Computed values

When γ-sodium metaaluminate is calculated with r²SCAN, the number of electrons in occupied 3p states per Al atom is 0.7, the DOS-weighted average of E − E_VBM over occupied Al 3p states is -2.80 eV, the number of electrons in occupied 2p states per O atom is 5.3 and the DOS-weighted average of E − E_VBM over occupied O 2p states is -1.79 eV. We ran r²SCAN+U on monoclinic lithium magnesium tungsten oxide (Li3Mg2WO6) (space group C2/m, no. 12) and found that its cell volume per atom is 9.3 Å^3/atom. We ran r²SCAN+rVV10 on hexagonal molybdenum ditelluride (MoTe2) (space group P-6m2, no. 187) (remark: without LO-TO splitting) and found that its highest Γ-point phonon frequency is 292 cm⁻¹. In the lab, MoTe2 (P63/mmc) shows a highest zone-centre phonon of 290 cm⁻¹ (micro-Raman). When Sr4MgAg3 (space group Pmm2) is calculated with r²SCAN, the nearest-neighbour Mg–Ag distance is 2.85 angstrom, the shortest Ag–Ag bond length is 2.88 angstrom, the nearest-neighbour Sr–Ag distance is 3.34 angstrom and the nearest-neighbour Sr–Mg distance is 3.47 angstrom. When K at the Ba position in triclinic barium yttrium aluminum selenide (Ba2YAlSe5) (space group P-1, no. 2) (atomic position 2i: 0.13, 0.48, 0.29) is calculated with r²SCAN+rVV10 with HSE06 band edges (remark: further charges may be stable), the full width at half maximum of the emission band at 300 K for electron capture at charge 0 is 0.43 eV. When orthorhombic thallium copper tin telluride (Tl2Cu2SnTe4) (space group Fmm2, no. 42) is calculated with a fit to the RPA's screening (on r²SCAN's bands), the screening parameter μ is 1.19 Å⁻¹. When tetragonal magnesium ruthenium silicide (MgRu3Si2) (space group P4/mmm, no. 123) is calculated with r²SCAN, the electric field gradient (EFG) V_zz at magnesium nuclei is 0.73 ×10²¹ V/m², the η of the EFG at Mg is 0.00, the magnitude of the Mg quadrupole coupling constant is 3.51 MHz, the highest Mg NQR frequency is 1.05 MHz, the electric field gradient (EFG) V_zz at silicon nuclei is -0.16 ×10²¹ V/m² and the η of the EFG at Si is 0.00. We ran r²SCAN on tetragonal Ca-Mg-Sn compound Ca2MgSn9 (space group P4/mmm, no. 123) and found that its N(E_F) with SOC is 0.34 per eV per atom.